Computed values

Task: estimate the r²SCAN result for K$_3$Y(PO$_4$)$_2$ in P-3m1 (remark: has imaginary modes; without LO-TO splitting).
Answer: highest zone-center phonon frequency 1188 cm-1

Task: estimate the r²SCAN+U result for BiFeTaO$_6$ in P4$_2$nm (remark: has imaginary modes; without LO-TO splitting).
Answer: highest zone-center phonon frequency 780 cm-1

Q: What does PET-OMat-S (machine-learned potential) give for ZrAuGa in P6$_3$mc (remark: without LO-TO splitting)?
A: The highest zone-center phonon frequency is 203 cm-1.

Q: What does PBEsol give for cubic GaN (remark: without LO-TO splitting)?
A: The highest zone-center phonon frequency is 537 cm-1.
In the lab, GaN (F-43m) shows a highest zone-centre phonon of 552 cm⁻¹.

Q: What does SevenNet-l3i5 (machine-learned potential) give for Ti$_3$Ag$_3$Co$_2$ in R-3m (remark: without LO-TO splitting)?
A: The highest zone-center phonon frequency is 248 cm-1.

Q: What does r²SCAN give for In$_5$GaP$_4$Bi$_2$ in P3m1 (remark: without LO-TO splitting)?
A: The highest zone-center phonon frequency is 335 cm-1.

Q: What does SevenNet-l3i5 (machine-learned potential) give for Ni2AuIn in P4/mmm (remark: without LO-TO splitting)?
A: The highest zone-center phonon frequency is 210 cm-1.

Task: estimate the PET-OMAD-S+D3(BJ) (machine-learned potential) result for MoCl$_6$ in P-31m (at a pressure of 1 GPa) (remark: without LO-TO splitting).
Answer: highest zone-center phonon frequency 396 cm-1

Task: estimate the MACE-MPA-0 (machine-learned potential) result for K4OBrI in I4mm (remark: without LO-TO splitting).
Answer: highest zone-center phonon frequency 285 cm-1

Q: What does PBEsol give for Ta$_4$ZnC$_2$P in P-6m2 (remark: without LO-TO splitting)?
A: The highest zone-center phonon frequency is 668 cm-1.

Task: estimate the PBEsol result for Al$_4$N$_3$P in Pm (under biaxial strain of +3% in the (001) plane) (remark: without LO-TO splitting).
Answer: highest zone-center phonon frequency 681 cm-1

Task: estimate the LDA result for V$_3$PdN in Pm-3m (remark: without LO-TO splitting).
Answer: highest zone-center phonon frequency 741 cm-1

Task: estimate the PBEsol result for Ag$_3$Ga in P-6m2 (remark: without LO-TO splitting).
Answer: highest zone-center phonon frequency 194 cm-1

Task: estimate the r²SCAN+U result for Sm$_2$NiMnO$_6$ in P2$_1$/c (remark: without LO-TO splitting).
Answer: highest zone-center phonon frequency 647 cm-1
Experiment gives Sm2NiMnO6 (P21/c) a highest zone-centre phonon of 641 cm⁻¹ (nanostructure, Raman).

Q: What does r²SCAN+U give for LiFeP$_2$O$_7$ in P2$_1$ (remark: without LO-TO splitting)?
A: The highest zone-center phonon frequency is 1211 cm-1.

Q: What does PBEsol give for CsSrH$_2$F in P4/mmm (remark: without LO-TO splitting)?
A: The highest zone-center phonon frequency is 1049 cm-1.

Q: What does r²SCAN give for Na3SeO4H in P-43m (remark: without LO-TO splitting)?
A: The highest zone-center phonon frequency is 855 cm-1.

Q: What does PBEsol give for RbKI2O6 in Pm (remark: without LO-TO splitting)?
A: The highest zone-center phonon frequency is 763 cm-1.

Task: estimate the PET-OMat-S (machine-learned potential) result for Cs$_3$RuO$_4$ in I4/mmm (remark: without LO-TO splitting).
Answer: highest zone-center phonon frequency 733 cm-1

Task: estimate the HSE06 result for Hf$_2$GaSb$_3$ in P-4m2 (at a pressure of 1.5 GPa) (remark: without LO-TO splitting).
Answer: highest zone-center phonon frequency 205 cm-1

Task: estimate the PBEsol result for TiVSi in P4/nmm (remark: without LO-TO splitting).
Answer: highest zone-center phonon frequency 414 cm-1

Task: estimate the AM05 result for PdGa in Pm-3m (remark: without LO-TO splitting).
Answer: highest zone-center phonon frequency 160 cm-1

Q: What does r²SCAN give for MgHfN$_2$ in R-3m (remark: without LO-TO splitting)?
A: The highest zone-center phonon frequency is 661 cm-1.

Q: What does BEEF-vdW give for Y$_2$TeS in R3m (remark: without LO-TO splitting)?
A: The highest zone-center phonon frequency is 291 cm-1.